{"formula": "Ga2AgPSe2", "sg": "I-4m2, #119", "xc": "PBEsol", "calculated lowest direct band-gap energy E_dir [eV]": 0.214}
{"formula": "C10H6Cl2N2S2", "sg": "P-1, #2", "xc": "HSE06+D3", "calculated lowest direct band-gap energy E_dir [eV]": 3.496}
{"formula": "c-boron nitride", "case": "+1.2% uniaxial deformation along [111]", "xc": "SCAN", "calculated lowest direct band-gap energy E_dir [eV]": 9.157, "experiment": "BN (hexagonal (h-BN), P63/mmc): smallest direct gap 6.45 eV (film, doped, 300 K, photocurrent excitation spectroscopy)"}
{"formula": "AlGaO3", "sg": "C2/c", "case": "+1.6% biaxial strain in the (001) plane, other dimensions held", "xc": "PBEsol", "calculated lowest direct band-gap energy E_dir [eV]": 2.887, "experiment": "AlGaO3 (alloy, R-3c): band gap 6.45 eV (film, XPS energy-loss onset)"}
{"formula": "geikielite (magnesium titanate)", "case": "-1.5% uniaxial deformation along [0001]", "xc": "HSE06", "calculated lowest direct band-gap energy E_dir [eV]": 5.281, "experiment": "unstrained MgTiO3 (geikielite, R-3): band gap 3.7 eV"}
{"formula": "Hg2SeTe", "sg": "P-4m2, #115", "xc": "HISS+SOC", "remark": "doubtful: the gap is so narrow that the bands may be crossed or inverted", "calculated lowest direct band-gap energy E_dir [eV]": 0.140}
{"formula": "Zn5S2Se3", "sg": "Imm2, #44", "case": "+1.2% uniaxial deformation along [010]", "xc": "HSE06", "calculated lowest direct band-gap energy E_dir [eV]": 2.644, "experiment": "ZnS0.4Se0.6 (alloy, F-43m): band gap 2.83 eV (film, optical transmittance)"}
{"formula": "WMoS4 (tungsten molybdenum sulfide)", "sg": "R3m, #160", "xc": "vdW-DF-C09", "calculated lowest direct band-gap energy E_dir [eV]": 1.616, "experiment": "Mo0.5W0.5S2 (alloy, 2H, P63/mmc): smallest direct gap 1.94 eV (80 K, reflectance spectroscopy)"}
{"formula": "Ga4AlSb5 (gallium aluminum antimonide)", "sg": "Imm2, #44", "case": "[001]–[010] shear strain: +6.75%", "xc": "B3PW91", "calculated lowest direct band-gap energy E_dir [eV]": 0.806, "experiment": "Al0.2Ga0.8Sb (alloy, F-43m): band gap 0.94 eV (300 K, cast ingot, p-type 8.6e17 to 2.8e18 cm-3, optical)"}
{"formula": "Pb6STe5", "sg": "C2/m, #12", "case": "-1% (010) biaxial strain", "xc": "HSE06", "calculated lowest direct band-gap energy E_dir [eV]": 1.095}
{"formula": "Zr2SSe3", "sg": "P-1, #2", "case": "cell parameters taken from Sn2SSe3", "xc": "rev-vdW-DF2", "calculated lowest direct band-gap energy E_dir [eV]": 0.437}
{"formula": "(100) GaIn4AsSb4 surface", "sg": "I-4m2, #119", "case": "thickness t = 6.7 Å", "xc": "HSE06", "calculated lowest direct band-gap energy E_dir [eV]": 0.845}
{"formula": "Mg2Zn3Te5", "sg": "I-4m2", "xc": "LDA", "calculated lowest direct band-gap energy E_dir [eV]": 1.504}
{"formula": "Hg8SSe7", "sg": "P3m1", "xc": "PBE0", "remark": "doubtful: the k-mesh, or the interpolation on it, may be too coarse", "calculated lowest direct band-gap energy E_dir [eV]": 0.365}